r²SCAN run on Fe2CoAl [F-43m] finished: bulk modulus = 167 GPa
r²SCAN run on ZrNbGa [P63/mmc] finished: bulk modulus = 142 GPa
r²SCAN run on Zn3BeS4 [P-43m] finished: bulk modulus = 83 GPa
r2SCAN+rVV10 run on AuTe2F [Cm] finished: bulk modulus = 37 GPa
PET-MAD-S 1.6+D3(BJ) (machine-learned potential) run on Fr6H2BrCl3 [Cm] finished: bulk modulus = 13 GPa
r²SCAN run on Gd3Zn11 [Immm] finished: bulk modulus = 82 GPa
r²SCAN run on Ni5CuAl6 [Cmmm] finished: bulk modulus = 170 GPa
r²SCAN run on ferroelectric strontium bismuth niobate finished: bulk modulus = 72 GPa
r2SCAN+rVV10 run on Bi5Ga3Cl12 [R-3c] finished: bulk modulus = 20 GPa
HSE06 run on Ba3Ag2Cd2As4 [P-3m1] finished: bulk modulus = 49 GPa
r²SCAN run on ScTiNi4Al2 [P4/mmm] finished: bulk modulus = 159 GPa
r²SCAN run on MgMnCo2C [P4/mmm] finished: bulk modulus = 131 GPa
revPBE run on RbTi2(PO4)3 [R-3c] finished: bulk modulus = 108 GPa; vs measured: bulk modulus = 104 GPa (R-3c, single crystal, high-pressure single-crystal XRD)
r²SCAN run on HfCo4Al8 [I4/mmm] finished: bulk modulus = 158 GPa
r²SCAN run on Nb2Mo3 [I4/mmm] finished: bulk modulus = 234 GPa
r²SCAN run on Hf3Mn2Ni [P4/mmm] finished: bulk modulus = 168 GPa
r²SCAN run on In2GeBr2I2 [C2/m] (remark: doubtful: it relaxed to a cell whose proportions differ from the given one's by over 8%) finished: bulk modulus = 18 GPa
r2SCAN+U run on AlVMoO6 [P42nm] finished: bulk modulus = 251 GPa
r²SCAN run on HfNiPdAl [P-3m1] finished: bulk modulus = 166 GPa
r²SCAN run on LaY(PO4)2 [P-3m1] finished: bulk modulus = 110 GPa
r²SCAN run on Sr2Ni3ZnGe4 [P-4m2] finished: bulk modulus = 90 GPa
r²SCAN run on Mg5Ga6O14 [Cmc21] finished: bulk modulus = 89 GPa
r²SCAN run on Sc4Ag2GaAl [R-3m] finished: bulk modulus = 87 GPa
r2SCAN+rVV10 run on α-uranium trioxide [P-3m1] finished: bulk modulus = 192 GPa
r²SCAN run on La2MgPt3Si4 [P-4m2] finished: bulk modulus = 130 GPa
r²SCAN run on Ti2VGa [F-43m] finished: bulk modulus = 109 GPa
PET-MAD-S 1.6 (machine-learned potential) run on MgHg3S2Te2 [R3m] finished: bulk modulus = 43 GPa
r²SCAN run on Ca5Ni4 [C2/m] finished: bulk modulus = 39 GPa
r²SCAN run on TiAgZn4 [P6/mmm] finished: bulk modulus = 102 GPa
MS2 run on K2Ca(CO3)2 [R-3m] finished: bulk modulus = 49 GPa; vs measured: bulk modulus = 48.8 GPa (single crystal, 298 K, single-crystal synchrotron XRD in helium to 6 GPa)
r²SCAN run on Sc2Pd [Fd-3m] finished: bulk modulus = 95 GPa
r²SCAN run on Na2Cd3F8 [R-3m] finished: bulk modulus = 41 GPa